With DFT-r2SCAN, we obtain for In₃Hf₂ in #83 a calculated band gap of 0.00 eV.
With DFT-HSE06, we obtain for Gd₄N₂S₃ in #12 a calculated band gap of 2.22 eV.
Calculations on Mg₂₃Ba₆ in #225 with DFT-r2SCAN yield a calculated band gap of 0.00 eV.
With DFT-r2SCAN, we obtain for Al₂IrZr₆ in #189 a calculated band gap of 0.00 eV.
With DFT-PBEsol, we obtain for Sn₆IrRu in #85 a calculated band gap of 0.00 eV.
Calculations on AlFe in #166 with PBEsol+DMFT (remark: not the ground state) yield a calculated band gap of 0.00 eV. When AlFe (Pm-3m) is measured, the band gap is 0 eV (metallic, no gap).
Calculations on ZnCe₂As₄ in #35 with r2SCAN+rVV10 yield a calculated band gap of 0.00 eV.
With DFT-HSE06, we obtain for C₁₄H₃₄B₁₈CoOS₄ in #1 a calculated band gap of 0.83 eV.